First-principles data

PET-OMat-S (machine-learned potential) run on NbNiSi2 (space group P4/nmm) finished: volume = 13.9 Å³/atom
DFT-PBEsol run on K2CuIrH6 (space group P-3m1) finished: volume = 13.6 Å³/atom
PET-OMat-S (machine-learned potential) run on mercury tin zinc selenide HgSnZnSe3 (space group P3m1) finished: volume = 23.8 Å³/atom
DFT-r2SCAN run on ZrMn2Pd8 intermetallic (space group C2/m) finished: volume = 15.4 Å³/atom
r2SCAN+D3(BJ) run on HfZr3S3Se5 (space group P3m1) finished: volume = 24.4 Å³/atom
AM05 run on tin(IV) oxide (space group C2/m) finished: volume = 14.7 Å³/atom; vs experiment: SnO2 (P42/mnm): volume = 11.92 Å³/atom (diffraction)
r2SCAN+U run on NaCa2PuO6 (space group P21/c) finished: volume = 13.6 Å³/atom
DFT-r2SCAN run on Fe2Rh5Ga intermetallic (space group Pbam) finished: volume = 13.6 Å³/atom
HISS run on TiWRu2 (space group Cmcm) finished: volume = 14.3 Å³/atom
DFT-r2SCAN run on NbCoRhGa intermetallic (space group F-43m) finished: volume = 14.2 Å³/atom
DFT-PBEsol run on indium gallium aluminum phosphide InGaAl2P4 (space group R3m) finished: volume = 21.5 Å³/atom
DFT-r2SCAN run on indium gallium antimonide In3Ga2Sb5 (space group I-4m2) finished: volume = 32.6 Å³/atom
PET-OMat-S (machine-learned potential) run on Zn2Ga2Sn2Sb5As (space group C2) finished: volume = 30.9 Å³/atom
DFT-PBEsol run on Pb6Zn4Se2TeS7 (space group Pm) finished: volume = 25.0 Å³/atom
DFT-r2SCAN run on Ta2MoMn intermetallic (space group Pmma) finished: volume = 15.4 Å³/atom
DFT-r2SCAN run on ε-niobium(III) nitride (space group P63/mmc), at 1.5 GPa, started as P63/mmc finished: volume = 10.8 Å³/atom; vs experiment: NbN (Fm-3m) at ambient pressure: volume = 10.52 Å³/atom (diffraction)
DFT-HSE06 run on radium gold phosphide Ra2AuP (space group Fm-3m) finished: volume = 33.0 Å³/atom
DFT-r2SCAN run on monocalcium gallate (space group Ama2) finished: volume = 13.7 Å³/atom; vs experiment: CaGa2O4 (P21/c): volume = 13.29 Å³/atom (diffraction)
MACE-MPA-0 (machine-learned potential) run on HgCd4STe4 (space group R3m), +1.6% biaxial strain in the (0001) plane finished: volume = 35.4 Å³/atom
DFT-r2SCAN run on Mg3PN (space group P4/mbm) finished: volume = 14.4 Å³/atom
DFT-r2SCAN run on Zr2AlSi2 (space group P4/mbm) finished: volume = 17.2 Å³/atom
HSE06+D3 run on krypton (space group Fm-3m) finished: volume = 54.6 Å³/atom
r2SCAN+rVV10 run on TaPt4S6Se4 (space group P3m1) finished: volume = 20.3 Å³/atom
DFT-r2SCAN run on Co2PtMn intermetallic (space group Pmmm) finished: volume = 12.9 Å³/atom
r2SCAN+rVV10 run on Cd3TeS2 (space group Cc) finished: volume = 27.9 Å³/atom
DFT-r2SCAN run on Ta5Pt intermetallic (space group Cmmm) finished: volume = 17.4 Å³/atom
AM05 run on barium oxide Ba4O3 (space group P-43m) finished: volume = 30.7 Å³/atom
DFT-r2SCAN run on rubidium cadmium bromide Rb2CdBr4 (space group I4/mmm) finished: volume = 37.0 Å³/atom
r2SCAN+rVV10 run on LaTiPt2Zn (space group I-4m2) finished: volume = 19.6 Å³/atom
DFT-r2SCAN run on strontium copper oxide SrCu2O3 (space group Cmmm), at 5 GPa finished: volume = 12.5 Å³/atom
r2SCAN+U+rVV10 run on beryllium manganese iodide Be2MnI8 (space group C2/m) finished: volume = 34.3 Å³/atom
DFT-r2SCAN run on Ti36O (space group P-3m1), no spin finished: volume = 16.9 Å³/atom